The electron affinity of cesium is 0.47 eV. The electron affinity of the palladium atom is 0.56 eV. What is the electron affinity of nitrogen? It is zero or negative, since the atom doesn't bind an extra electron. In the gas phase, antimony has an electron affinity of 1.05 eV as a free atom. The element gadolinium has an electron affinity of 0.21 eV. Tungsten has an electron affinity of 0.82 eV. The electron affinity of potassium is 0.50 eV. Oxygen has an electron affinity of 1.46 eV. What is the electron affinity of cadmium? It is zero or negative, since the atom doesn't bind an extra electron. The electron affinity of thallium is 0.32 eV.